Computed values

| compound | space group | case | lab value | theory | result |
|---|---|---|---|---|---|
| cubic Sc₂CoPd | Fm3̄m, cubic | - | - | r2SCAN | energy above hull 50 meV/atom; cohesive energy 4.81 eV/atom; states at Fermi level 0.46 per eV per atom; unenhanced Sommerfeld coefficient 4.36 mJ/(mol K²); density 6.26 g/cm³ |
| tetragonal KNi₂Se₂ | I4/mmm, tetragonal | under 4 GPa pressure | KNi2Se2 (I4/mmm): Sommerfeld coefficient = 44 mJ/(mol K²) (with a mass enhanced only at low temperatures, from 2 to 10 K, by heat capacity, on a powder) | PBEsol+DMFT | electronic heat capacity coefficient γ 16.220 mJ/(mol K²) |
| beta-Sr₂SiO₄ | - | - | heat capacity = 134.3 J/(mol K) (298.15 K, evaluated compilation) | r2SCAN, harmonic, at constant volume | harmonic heat capacity at 298 K by r2SCAN 130.9 J/(mol K) |
| orthorhombic TiV₃S₈ | Immm, orthorhombic | - | - | PBEsol+DMFT | electronic heat capacity coefficient γ 29.74 mJ/(mol K²) |
| tetragonal YBiCu₂O₂S₂ | P4mm, tetragonal | - | - | r2SCAN | isochoric heat capacity (50 K) 58.4 J/(mol K); isochoric heat capacity (100 K) 109.6 J/(mol K); isochoric heat capacity (200 K) 159.2 J/(mol K); isochoric heat capacity (298 K) 177.6 J/(mol K); isochoric heat capacity (600 K) 193.6 J/(mol K); isochoric heat capacity (1000 K) 197.6 J/(mol K) |
| Y3Zn9Sn2 | Immm | - | - | r2SCAN | energy above hull 78 meV/atom; cohesive energy 2.69 eV/atom; states at Fermi level 0.36 per eV per atom; unenhanced Sommerfeld coefficient 11.8 mJ/(mol K²); density 6.84 g/cm³; formation energy with spin-orbit coupling -0.391 eV/atom |
| Pt3Pd | I4/mmm | - | - | PBEsol+DMFT | electronic heat capacity coefficient γ 18.788 mJ/(mol K²) |
| triclinic Rb₂TlCu₂Cl₆ | P1̄, triclinic | - | - | r2SCAN+U+rVV10 | energy above hull 53 meV/atom; states at Fermi level 0.23 per eV per atom; unenhanced Sommerfeld coefficient 5.9 mJ/(mol K²); density 3.89 g/cm³; formation energy with spin-orbit coupling -1.318 eV/atom |